Simulation summary

| Formula | Symmetry | System | Functional | Remark | Result | lab value |
|---|---|---|---|---|---|---|
| Mo2Nb3 | I4/mmm, tetragonal | Fe at the Mo position, 1 of 10 replaced | DFT (r2SCAN) | - | cell length a 3.215 Å; c 16.18 Å; ⟨d_NN⟩ (dopant site, 8-fold coordination) 2.748 Å; atomic volume change ΔΩ/Ω_0 -1.127 % | - |
| BaSr5TiRu3TaO18 | R3 | - | DFT (r2SCAN) | - | volume per atom 12.9 Å³ per atom | - |
| CoAcRbO4 | P2_1/m, monoclinic | - | hybrid DFT (HSE06) | - | calculated minimum vertical gap between the valence and conduction bands 3.15 eV; bandgap calculated with spin–orbit coupling (SOC) 3.14 eV | - |
| Rh2O3(II)-type In2O3 | - | biaxially strained by -1.5% in the (010) plane | DFT (r2SCAN) | without LO-TO splitting | maximum zone-center phonon frequency (no LO-TO splitting) 636 1/cm | unstrained In2O3 (cubic bixbyite, Ia-3): highest zone-centre phonon = 628 cm⁻¹ (powder, 300 K, Raman scattering) |
| Ti2V3C4 | C2/m | at 4 GPa | PET-OMAD-S (machine-learned potential) | - | volume per atom 9.9 Å³ per atom | - |
| Sn2Ba3 | P4_32_12, tetragonal | Sb at the Sn position, at the chemical potential limit most favorable to the defect | r2SCAN with HSE06 band edges | further charges may be stable | formation energy (E_F = E_g/2) 0.53 eV | - |
| VN3S2Cl2 | P-1, triclinic | - | r2SCAN+rVV10 | - | elastic modulus c11 51.0 GPa; elastic modulus c12 11.6 GPa; elastic modulus c13 6.2 GPa; elastic modulus c22 24.5 GPa; elastic modulus c23 9.0 GPa; elastic modulus c33 35.2 GPa | - |
| Pnma InSbS3(001) on Pm-3m SrTiO3(100) | - | - | r2SCAN+rVV10 | - | W_sep 0.353 J/m^2; shortest interatomic distance across the interface 2.67 Å; interface dipole Δ -0.240 eV | - |
| La3Te2S | P-3m1, trigonal | - | r2SCAN+rVV10 | - | intensity reflection coefficient at 450 nm 15 %; intensity reflection coefficient at 550 nm 19 %; intensity reflection coefficient at 633 nm 27 %; intensity reflection coefficient at 650 nm 30 % | - |
| RuSr2H6 | Fm-3m, cubic | - | DFT (r2SCAN) | - | calculated band gap E_g 2.57 eV | - |
| In4GaN5 | Cmc21 | - | hybrid DFT (HSE06) | - | minimum vertical separation between the two lowest conduction bands near the CBM (HSE06, up to 5 eV) 2.96 eV | - |
| Au3Er3Sb4 | I-43d, cubic | - | r2SCAN shifted to the HSE06 gap | 4f levels left out | n_∞ 4.60; clamped-ion dielectric permittivity ε(∞) 21.2; refractive index at 589 nm 5.42; photon energy at which the direct absorption coefficient reaches 1 μm⁻¹ 1.28 eV; calculated absorption onset relative to the band gap 0.31 eV; photon energy at which the direct absorption coefficient reaches 10 μm⁻¹ 1.62 eV | - |